DFT results

| Crystal | Space group | System | Functional | Remark | Result | lab value |
|---|---|---|---|---|---|---|
| Pb3SnS4 | Amm2 | - | GGA-PBEsol | - | atomic volume 24.6 Å³/atom | - |
| K2CuVSe4 | Fddd | - | HSE06 | - | calculated Eg 1.45 eV | - |
| BaMg5Ag2 | Immm | - | r²SCAN | - | bare Drude plasma energy 5.11 eV; minimum unscreened plasma energy over polarizations 4.62 eV; energy of the lowest-lying plasmon 8.92 eV; −ε′/ε″ (633 nm) 1.3; solar absorptance αs (opaque) 23 %; visible light transmission (VLT) through a 10 nm film 35 % | - |
| Mg2InVN4 | Pmn21 | holes | HSE06 + spin-orbit coupling | - | S at carrier concentration 1e+18 cm⁻³ and T = 600 K 742 μV/K; S at carrier concentration 1e+19 cm⁻³ and T = 600 K 544 μV/K; S at carrier concentration 1e+20 cm⁻³ and T = 600 K 348 μV/K; S at carrier concentration 1e+21 cm⁻³ and T = 600 K 167 μV/K | - |
| CuCo2(PO4)2 | P-1 | - | r2SCAN+U | - | energy above hull (E_hull) 0.0 meV per atom; crystallographic density Dx 4.26 g/cm^3 | - |
| NiInTeO6 | P4_2nm | - | r2SCAN+U shifted to the HSE06 gap | - | calculated absorption edge offset above Eg 0.08 eV; lowest photon energy with direct absorption coefficient α_dir ≥ 10 μm⁻¹ 1.82 eV; direct absorption coefficient at 589 nm 26 per μm; ideal solar cell efficiency for a 0.5 μm thick absorber with direct absorption only 26.4 % | - |
| K2TaSbO6 | Fm-3m | - | r²SCAN | - | atomic volume 12.6 Å³/atom | - |
| Pb2HgS2I2 (010) surface | C2/m | 4.4 Å thick layer | PET-MAD-S 1.6+D3(BJ) (machine-learned potential) | - | surface energy 0.26 J m-2 | - |
| PtNiB2 | Pmn21 | on the lattice of CoNiB2 | vdW-DF3-opt1 | - | density of states within about 0.2 eV of the Fermi energy 0.339 states/eV per atom | - |
| PtSbSe (11-20) surface | P3m1 | 15.5 Å thick layer | GGA-PBEsol | - | density of states within about 0.2 eV of the Fermi energy 0.363 states/eV per atom | - |
| La3CBr5 | C2/c | - | r2SCAN+rVV10 | - | ΔE(VB1–VB2) 0.00 eV | - |
| zincblende AlAs | - | O_As-O_As | HSE06 | - | association energy (O_As (q = +1) + O_As (q = +1) ⇌ (O_As-O_As) (q = +2), positive means attraction) 0.06 eV | - |
| HfPdSi | Pnma | Nb_Hf, 1/8 substitution | HSE06 | doubtful: it includes the strain energy of another functional's geometry | substitution energy 0.89 eV | - |
| Li2TaNbO6 | R3 | - | r²SCAN | - | square root of the c-axis mean-square displacement (MSD) of O at 298 K 0.080 Å; rms displacement of O perpendicular to c at 298 K 0.077 Å | - |
| α-BiBr | - | - | r2SCAN+rVV10 | - | energy above hull (E_hull) 13 meV per atom; cohesive energy 2.54 eV/atom; crystallographic density Dx 6.92 g/cm^3; SOC-corrected formation energy -0.496 eV/atom | - |
| ThMgIr2H6 | R-3m | - | HSE06 | - | calculated minimum vertical gap between the valence and conduction bands 1.94 eV; calculated band gap with SOC 0.73 eV; calculated Eg^dir (with SOC) 1.49 eV | - |
| MgV2O2F6 | P1 | - | r2SCAN+U | - | incompressibility 37 GPa | - |
| Y2Ga3Ge | Pmm2 | - | r²SCAN | - | interband ε2 at 0.5 eV 11; interband ε2 at 0.75 eV 5.5; interband ε2 at 1 eV 7.5; interband ε2 at 1.25 eV 13; interband ε2 at 1.5 eV 22; interband ε2 at 2 eV 31 | - |
| HfZn2Ga5 | C2/m | - | r²SCAN | - | Bader volume averaged over Hf sites 14.8 Å³; Bader volume averaged over Zn sites 15.8 Å³; Bader volume averaged over Ga sites 17.5 Å³ | - |
| Y4Bi2SbAs | P2/m | - | r2SCAN+rVV10 | - | calculated Eg 0.00 eV | - |
| RhCo | P4/mmm | - | HSE06 | - | calculated Eg 0.00 eV | - |
| Cu6ZnSn | P2_1/m | - | r²SCAN | - | enthalpy of formation -0.01 eV/atom | - |
| Mg2OSe | Pmmn | V_Se, growth conditions most conducive to defect formation | r2SCAN with HSE06 band edges | - | defect formation energy at the valence band maximum (q = +2) -2.47 eV; defect formation energy at the valence band maximum (q = +1) -0.75 eV; defect formation energy at the valence band maximum (q = 0) 1.56 eV; defect formation energy at the valence band maximum (q = -1) 5.12 eV; defect formation energy at the valence band maximum (q = -2) 8.71 eV; defect formation energy at the valence band maximum (q = -3) 13.06 eV | - |
| iridium trifluoride (01-12) on tantalum oxynitride (100) | - | - | r2SCAN+rVV10 with HSE06 band edges | - | ΔEv (IrF3 relative to TaON) 0.86 eV; ΔEc (IrF3 relative to TaON) 1.01 eV | - |
| Fe2IrPt | I4/mmm | - | r2SCAN + spin-orbit coupling | - | MAE/V -13.5 MJ/m³; E_MCA -2.3 meV per magnetic atom | - |
| Li2O | P4_2/mnm | - | r2SCAN shifted to the HSE06 gap | - | refractive index n (λ → ∞) 1.63; high-frequency relative permittivity 2.64; RI at 589 nm 1.65; long-wavelength birefringence 0.120; 589 nm birefringence 0.132; Abbe's number 35 | Li2O (Fm-3m): refractive index = 1.64 (at 590 nm), electronic permittivity = 2.68 (infrared reflectivity) |
| wurtzite AlN | - | Y_Al-B_Al | HSE06 | - | association energy (B_Al (q = +1) + Y_Al (q = 0) ⇌ (B_Al-Y_Al) (q = +1), positive means attraction) 0.76 eV; association energy (B_Al (q = 0) + Y_Al (q = 0) ⇌ (B_Al-Y_Al) (q = 0), positive means attraction) 0.41 eV; association energy (B_Al (q = 0) + Y_Al (q = 0) + e⁻ ⇌ (B_Al-Y_Al) (q = -1), positive means attraction) 0.51 eV | - |
| TiAuIn | P6_3/mmc | - | r²SCAN | - | total magnetic moment per atom 0.00 μB/atom | - |
| Na3Be2F8 | R-3m | - | r²SCAN | - | dNN(Be–F) 1.54 Å; dNN(Na–F) 2.20 Å | - |
| InPt/amorphous zirconia | - | - | r2SCAN with HSE06 band edges | a learned potential made the glass; doubtful | hole Schottky barrier 3.66 eV | - |
| Y8IrIn3 | P6_3mc | - | r²SCAN | - | dNN(Y–Ir) 2.79 Å; dNN(Y–In) 3.08 Å | - |
| In5As2Sb3 | R3m | +1.5% biaxial strain in the (11-20) plane, other dimensions held | r²SCAN | without LO-TO splitting | highest optical phonon frequency at Γ 201 1/cm | - |